Within r²SCAN, ScAu2In (Fm-3m) is found to have a rigidity modulus of 25 GPa and a Young's modulus (Y) of 71 GPa.
alpha-GaPO4 (P3_121) was studied in r²SCAN, where its rigidity modulus equals 29 GPa and its Young's modulus (Y) equals 71 GPa.
Cr2SiO4 (Fddd) was studied in r2SCAN+U, where its rigidity modulus equals 67 GPa and its Young's modulus (Y) equals 169 GPa.
ZrTaFe (Imma) was studied in r²SCAN, where its rigidity modulus equals 63.0 GPa, its Young's modulus (Y) equals 166 GPa, its Poisson coefficient equals 0.31, its crystallographic density D_x equals 10.4 g cm⁻³, its bulk modulus equals 147 GPa and its elastic anisotropy index Aᵁ equals 0.37.
Within r2SCAN+rVV10, SrAl2Se4 (Cccm) is found to have a rigidity modulus of 23 GPa and a Young's modulus (Y) of 57 GPa.
Within r2SCAN+U, LiVO(PO4) (Pnma) is found to have a rigidity modulus of 63.6 GPa, a Young's modulus (Y) of 160 GPa, a Poisson coefficient of 0.26, a crystallographic density D_x of 3.35 g cm⁻³, a bulk modulus of 104 GPa and an elastic anisotropy index Aᵁ of 0.66.
Within r2SCAN+U, WO(AsO4) (C2/c) is found to have a rigidity modulus of 53.5 GPa, a Young's modulus (Y) of 131 GPa, a Poisson coefficient of 0.22, a crystallographic density D_x of 6.13 g cm⁻³, a bulk modulus of 50.3 GPa and an elastic anisotropy index Aᵁ of 4.5.
Yb2ScTaO6 (R3) was studied in r²SCAN, where its rigidity modulus equals 62 GPa and its Young's modulus (Y) equals 164 GPa.
TaMnFeSi (F-43m) was studied in r²SCAN, where its rigidity modulus equals 155 GPa and its Young's modulus (Y) equals 390 GPa.
La2Rh3PdAs4 (P-4m2) was studied in r²SCAN, where its rigidity modulus equals 44.6 GPa, its Young's modulus (Y) equals 120 GPa, its Poisson coefficient equals 0.35, its crystallographic density D_x equals 8.73 g cm⁻³, its bulk modulus equals 134 GPa and its elastic anisotropy index Aᵁ equals 0.56.
Within r²SCAN, V5B2S (I4/mcm) is found to have a rigidity modulus of 191 GPa, a Young's modulus (Y) of 456 GPa, a Poisson coefficient of 0.20, a crystallographic density D_x of 6.04 g cm⁻³, a bulk modulus of 250 GPa and an elastic anisotropy index Aᵁ of 0.03.
Within r²SCAN, Ca4Au5In (P4/mmm) is found to have a rigidity modulus of 16.4 GPa, a Young's modulus (Y) of 44.9 GPa, a Poisson coefficient of 0.37, a crystallographic density D_x of 9.15 g cm⁻³, a bulk modulus of 58.0 GPa and an elastic anisotropy index Aᵁ of 0.35.
CoRhSe4 (P2/m) was studied in r2SCAN+rVV10, where its rigidity modulus equals 22.4 GPa, its Young's modulus (Y) equals 60.6 GPa, its Poisson coefficient equals 0.35, its crystallographic density D_x equals 7.14 g cm⁻³, its bulk modulus equals 60.5 GPa and its elastic anisotropy index Aᵁ equals 1.3.
Within r2SCAN+rVV10, CsNd2Ag3Te5 (Cmcm) is found to have a rigidity modulus of 19.2 GPa, a Young's modulus (Y) of 49.0 GPa, a Poisson coefficient of 0.28, a crystallographic density D_x of 6.55 g cm⁻³, a bulk modulus of 36.4 GPa and an elastic anisotropy index Aᵁ of 0.30.
Within r2SCAN+U, Ca2CoAlO5 (P2_1/c) is found to have a rigidity modulus of 68 GPa and a Young's modulus (Y) of 175 GPa.
YPd3Zn2 (P6_3/mmc) was studied in r²SCAN, where its rigidity modulus equals 35.0 GPa, its Young's modulus (Y) equals 95.8 GPa, its Poisson coefficient equals 0.37, its crystallographic density D_x equals 8.84 g cm⁻³, its bulk modulus equals 119 GPa and its elastic anisotropy index Aᵁ equals 0.12.
Experimentally, CrTaO4 (alloy, P42/mnm) has a shear modulus of 107 GPa and a Young's modulus of 268 GPa. Within r2SCAN+U, CrTaO4 (C2/m) is found to have a rigidity modulus of 78 GPa and a Young's modulus (Y) of 205 GPa.
Within r²SCAN, Fe5Al4O2N3 (P-4m2) is found to have a rigidity modulus of 67 GPa and a Young's modulus (Y) of 178 GPa.
K3Ba2US6 (C2/m) was studied in r2SCAN+rVV10, where its rigidity modulus equals 19.5 GPa, its Young's modulus (Y) equals 48.9 GPa, its Poisson coefficient equals 0.26, its crystallographic density D_x equals 3.81 g cm⁻³, its bulk modulus equals 32.4 GPa and its elastic anisotropy index Aᵁ equals 0.36.
Within r²SCAN, Ba6O5F (C2/m) is found to have a rigidity modulus of 34.5 GPa, a Young's modulus (Y) of 89.0 GPa, a Poisson coefficient of 0.29, a crystallographic density D_x of 6.02 g cm⁻³, a bulk modulus of 70.9 GPa and an elastic anisotropy index Aᵁ of 0.16.
Experiment gives Cs4PbBr6 (R-3c) a bulk modulus of 10.5 GPa (single crystal, high-pressure single-crystal XRD). Within r2SCAN+rVV10, zero-dimensional perovskite Cs4PbBr6 (R-3c) is found to have a rigidity modulus of 8.0 GPa, a Young's modulus (Y) of 20.2 GPa, a Poisson coefficient of 0.26, a crystallographic density D_x of 4.40 g cm⁻³, a bulk modulus of 14.2 GPa and an elastic anisotropy index Aᵁ of 0.25.
ZnCo3F8 (C222) was studied in r2SCAN+U, where its rigidity modulus equals 23.0 GPa, its Young's modulus (Y) equals 61.0 GPa, its Poisson coefficient equals 0.33, its crystallographic density D_x equals 4.16 g cm⁻³, its bulk modulus equals 56.8 GPa and its elastic anisotropy index Aᵁ equals 0.45.
Within r2SCAN+rVV10, NbFe2 (Fd-3m) is found to have a rigidity modulus of 92 GPa and a Young's modulus (Y) of 235 GPa.
Within r²SCAN, V3AuC (Pm-3m) is found to have a rigidity modulus of 128 GPa, a Young's modulus (Y) of 315 GPa, a Poisson coefficient of 0.23, a crystallographic density D_x of 9.30 g cm⁻³, a bulk modulus of 193 GPa and an elastic anisotropy index Aᵁ of 0.18.
In the lab, Pt (Fm-3m) shows a shear modulus of 64 GPa (approximate, sample dependent) and a Young's modulus of 172 GPa (293 K). Within r2SCAN+rVV10, Pt is found to have a rigidity modulus of 55 GPa and a Young's modulus (Y) of 155 GPa.
Within r²SCAN, Ca6N3I2Br (P-3m1) is found to have a rigidity modulus of 38 GPa and a Young's modulus (Y) of 92 GPa.
TlBa2Sr2V3O12 (I4_1/acd) was studied in r²SCAN, where its rigidity modulus equals 28 GPa and its Young's modulus (Y) equals 75 GPa.
Within r²SCAN, Er7FeI12 (R-3) is found to have a rigidity modulus of 12 GPa and a Young's modulus (Y) of 30 GPa.
Cs3Ag2I7 (I4/mmm) was studied in r2SCAN+rVV10, where its rigidity modulus equals 5.0 GPa, its Young's modulus (Y) equals 13.7 GPa, its Poisson coefficient equals 0.38, its crystallographic density D_x equals 5.00 g cm⁻³, its bulk modulus equals 19.6 GPa and its elastic anisotropy index Aᵁ equals 6.4.
Within r²SCAN, BaSr3Zn2 (P4mm) is found to have a rigidity modulus of 12.1 GPa, a Young's modulus (Y) of 29.7 GPa, a Poisson coefficient of 0.23, a crystallographic density D_x of 3.78 g cm⁻³, a bulk modulus of 18.2 GPa and an elastic anisotropy index Aᵁ of 0.16.
Ca5Au4Bi (P4/mmm) was studied in r²SCAN, where its rigidity modulus equals 19.3 GPa, its Young's modulus (Y) equals 51.5 GPa, its Poisson coefficient equals 0.34, its crystallographic density D_x equals 8.01 g cm⁻³, its bulk modulus equals 52.1 GPa and its elastic anisotropy index Aᵁ equals 0.15.
Pd4Ga3 (R-3) was studied in r²SCAN, where its rigidity modulus equals 25.8 GPa, its Young's modulus (Y) equals 73.2 GPa, its Poisson coefficient equals 0.42, its crystallographic density D_x equals 10.1 g cm⁻³, its bulk modulus equals 149 GPa and its elastic anisotropy index Aᵁ equals 15.